First-principles data

| formula | symmetry | case | theory | Sommerfeld coefficient γ [mJ/(mol K²)] | measured |
|---|---|---|---|---|---|
| NiSbSe | Pmn2_1, #31 | on the lattice of CuSbSe | PBEsol+DMFT | 7.035 | - |
| Nb2Ga3 | P-1 | - | PBEsol+DMFT | 5.230 | - |
| Ta2NbGa2 | P4/mbm, #127 | - | PBEsol+DMFT | 4.360 | - |
| B19 TiPt | Pmma | - | PBEsol+DMFT | 5.690 | - |
| LuNi2Sb | P6_3/mmc, #194 | - | PBEsol+DMFT | 11.384 | - |
| NiAsTe | P3m1, #156 | - | PBEsol+DMFT | 3.357 | - |
| LaNi4Ge | Cmmm, #65 | - | PBEsol+DMFT | 14.160 | - |
| CoN | F-43m | -4.5% uniaxial strain along [110], other dimensions held | PBEsol+DMFT | 4.640 | - |
| Mo4NiGaS8 | F-43m | - | PBEsol+DMFT | 41.75 | - |
| Ta8Co | I4/mmm, #139 | -3% biaxial strain in the (001) plane, other dimensions held | PBEsol+DMFT | 16.740 | - |
| YCr2Si2 | I4/mmm, #139 | +1% biaxial strain in the (001) plane | PBEsol+DMFT | 58.15 | - |
| TiCo2P2 | P-3m1, #164 | - | PBEsol+DMFT | 12.100 | - |
| W2CoNi | I4/mmm, #139 | - | PBEsol+DMFT | 9.892 | - |
| NbRuNiCu | Pmmm, #47 | - | PBEsol+DMFT | 2.160 | - |
| Ta2NbC3 | P-3m1, #164 | - | PBEsol+DMFT | 3.810 | - |
| CaNi2As2 | I4/mmm, #139 | - | PBEsol+DMFT | 6.535 | Sommerfeld coefficient = 9.3 mJ/(mol K²) (from 2 to 10 K, from the heat capacity, on a single crystal) |